Calculations on GdFeO3-type lanthanum titanium trioxide (LaTiO3) (+4.5% shear deformation between [010] and [001]) with PBEsol+DMFT yield an electronic heat capacity coefficient of 11.975 mJ/(mol K²).
With PBEsol+DMFT, we obtain for the (11-20) surface of ZrCo2P2 [P-3m1] (7.3 Å film) an electronic heat capacity coefficient of 13.125 mJ/(mol K²).
Calculations on Ta5Cu [Cmmm] with PBEsol+DMFT yield an electronic heat capacity coefficient of 9.798 mJ/(mol K²).
With PBEsol+DMFT, we obtain for MgNbCo2(110) [Fm-3m] (10.6-Å-thick slab) an electronic heat capacity coefficient of 10.576 mJ/(mol K²).
With PBEsol+DMFT, we obtain for Co2NiAl3 [P4/mmm] an electronic heat capacity coefficient of 12.162 mJ/(mol K²).
With PBEsol+DMFT, we obtain for α-Sr2VO4 [I4/mmm] an electronic heat capacity coefficient of 33.705 mJ/(mol K²).
With PBEsol+DMFT, we obtain for Co2Ag2Cu3 [C2/m] an electronic heat capacity coefficient of 109.41 mJ/(mol K²).
Calculations on niobium gallium carbide MAX phase (Nb2GaC) [P6_3/mmc] (ε_[11-20] = +0.8%, uniaxial) with PBEsol+DMFT yield an electronic heat capacity coefficient of 4.568 mJ/(mol K²).
When unstrained Ti (hex, P63/mmc) is measured, the Sommerfeld coefficient is 3.5 mJ/(mol K²). With PBEsol+DMFT, we obtain for alpha-titanium (Ti) (ε_[1-100] = -0.8%, uniaxial) an electronic heat capacity coefficient of 2.598 mJ/(mol K²).
With PBEsol+DMFT, we obtain for HfZr2Ni4Ge4 [Immm] an electronic heat capacity coefficient of 11.54 mJ/(mol K²).
Calculations on RePtFe2 [C2/m] with PBEsol+DMFT (remark: not the ground state) yield an electronic heat capacity coefficient of 19.684 mJ/(mol K²).
Calculations on W2MnRu3 [P4/mmm] with PBEsol+DMFT (remark: not the ground state) yield an electronic heat capacity coefficient of 23.388 mJ/(mol K²).
With PBEsol+DMFT, we obtain for a 2D form of ordered Hf0.5Ti0.5Te2 [P2/m] (1-layer) an electronic heat capacity coefficient of 3.048 mJ/(mol K²).
With PBEsol+DMFT, we obtain for Y6MnAs2 [P-62m] an electronic heat capacity coefficient of 33.147 mJ/(mol K²).
With PBEsol+DMFT, we obtain for Ta2VC2 [R-3m] an electronic heat capacity coefficient of 4.390 mJ/(mol K²).
Calculations on Ti2MnFe [Fm-3m] with PBEsol+DMFT yield an electronic heat capacity coefficient of 13.892 mJ/(mol K²).
With PBEsol+DMFT, we obtain for ordered Sc2Hf0.5Zr0.5Co3 [I4/mmm] an electronic heat capacity coefficient of 22.632 mJ/(mol K²).
As measured, CoTe2 (Pnnm) has a Sommerfeld coefficient of 12.45 mJ/(mol K²) (below 7 K, from the heat capacity, on a single crystal). With PBEsol+DMFT, we obtain for cobalt ditelluride (CoTe2) [P-3m1] an electronic heat capacity coefficient of 3.855 mJ/(mol K²).
Calculations on full-Heusler HfNi2Sn(110) [Fm-3m] (4.4-Å-thick slab) with PBEsol+DMFT yield an electronic heat capacity coefficient of 8.216 mJ/(mol K²).
With PBEsol+DMFT, we obtain for Ni7Mg [Fm-3m] (under biaxial strain of +1% in the (001) plane) an electronic heat capacity coefficient of 108.80 mJ/(mol K²).
Calculations on CrNi [P4/mmm] with PBEsol+DMFT yield an electronic heat capacity coefficient of 8.366 mJ/(mol K²).
With PBEsol+DMFT, we obtain for C11b Cr2Al an electronic heat capacity coefficient of 9.843 mJ/(mol K²).
With PBEsol+DMFT, we obtain for Hf2CoPd3Ge3 [Amm2] an electronic heat capacity coefficient of 12.870 mJ/(mol K²).
With PBEsol+DMFT, we obtain for V2FeGaN [P4/mmm] an electronic heat capacity coefficient of 38.405 mJ/(mol K²).
With PBEsol+DMFT, we obtain for PtNi6Au [P4/mmm] (under biaxial strain of -2.25% in the (001) plane) an electronic heat capacity coefficient of 95.12 mJ/(mol K²).
With PBEsol+DMFT, we obtain for RhO2 [R-3m] (on the lattice of CoO2) an electronic heat capacity coefficient of 13.560 mJ/(mol K²).
Calculations on Sc3Ag3VSe8 [R-3m] with PBEsol+DMFT yield an electronic heat capacity coefficient of 65.92 mJ/(mol K²).
Calculations on TiIrCoIn [F-43m] (lattice parameters set to ScIrCoIn values) with PBEsol+DMFT yield an electronic heat capacity coefficient of 33.008 mJ/(mol K²).
Experiment gives VC (Fm-3m) a Sommerfeld coefficient of 3.14 mJ/(mol K²) (nearly stoichiometric composition). Calculations on rock-salt vanadium carbide (VC) [Fm-3m] with PBEsol+DMFT yield an electronic heat capacity coefficient of 3.094 mJ/(mol K²).
With PBEsol+DMFT, we obtain for Co2Ni2GaHg3 [Fmmm] an electronic heat capacity coefficient of 24.600 mJ/(mol K²).
Experimentally, Sr2MoO4 (I4/mmm) has a Sommerfeld coefficient of 11.97 mJ/(mol K²) (below 10 K, by heat-pulse calorimetry, on a polycrystal). Calculations on Ruddlesden-Popper Sr2MoO4 with PBEsol+DMFT yield an electronic heat capacity coefficient of 11.998 mJ/(mol K²).
With PBEsol+DMFT, we obtain for Cr3Si-type Mo3Sn an electronic heat capacity coefficient of 6.532 mJ/(mol K²).